Within rVV10, C2Br6Zn in P21/c (at 2 GPa) is found to have a volume of 25.4 Å3/atom. Within r2SCAN+U, TlSr2CoO5 in Cmc21 is found to have a volume of 14.0 Å3/atom. MnSO4·5H2O in P-1 was studied in r2SCAN+U+rVV10, where its volume equals 8.7 Å3/atom. As measured, it has a volume of 9.04 Å³/atom (diffraction). Mg5Zn in Pmma was studied in HSE12s, where its volume equals 21.6 Å3/atom. CaPb2 in I41/amd was studied in r2SCAN+rVV10, where its volume equals 29.2 Å3/atom. Sr2Au4ZnSi3 in P-4m2 was studied in r²SCAN, where its volume equals 20.1 Å3/atom. Heusler Ni2MnSn was studied in HSE, where its volume equals 13.9 Å3/atom. Experimentally, it has a volume of 13.85 Å³/atom (diffraction). Within r²SCAN, CaPd6Bi2 in P-3m1 is found to have a volume of 18.9 Å3/atom. PdSi3As2 in P1 was studied in r²SCAN, where its volume equals 18.7 Å3/atom. Within r²SCAN, Fr3HCl2 in P-3m1 is found to have a volume of 42.3 Å3/atom. AuRhGe2S6 in Pc was studied in r2SCAN+rVV10, where its volume equals 20.9 Å3/atom. Nb4ZnInC2 in P-6m2 was studied in r²SCAN, where its volume equals 15.2 Å3/atom. CrFeSb in F-43m was studied in r²SCAN, where its volume equals 18.3 Å3/atom. CsNaTl2I4 in P2/m was studied in r2SCAN+rVV10, where its volume equals 43.8 Å3/atom. Ti5Mo4Al in P4/mmm was studied in PET-OMat-S (machine-learned potential), where its volume equals 16.0 Å3/atom. Within r2SCAN+rVV10, Hf2Sb2S7 in Imm2 is found to have a volume of 25.4 Å3/atom. Within SevenNet-l3i5 (machine-learned potential), NpAu2Ge2 in I4/mmm (remark: not the ground state) is found to have a volume of 19.9 Å3/atom. Within r²SCAN, SrZn2(AsO4)2 in P21/c is found to have a volume of 14.9 Å3/atom. As measured, it has a volume of 14.89 Å³/atom (diffraction). Within r²SCAN, KAc2RuO5 in P4/mbm is found to have a volume of 17.2 Å3/atom. CoAg in P3m1 was studied in r²SCAN, where its volume equals 14.2 Å3/atom. Within LDA, WMoS3Se in P3m1 is found to have a volume of 17.5 Å3/atom. Within r²SCAN, Sm2Sn2O7 in Fd-3m is found to have a volume of 13.2 Å3/atom. Hf6W3PdAu2 in Cmmm was studied in PET-MAD-S 1.6 (machine-learned potential), where its volume equals 18.5 Å3/atom. Within r²SCAN, BeGa2O4 in R-3 is found to have a volume of 11.1 Å3/atom.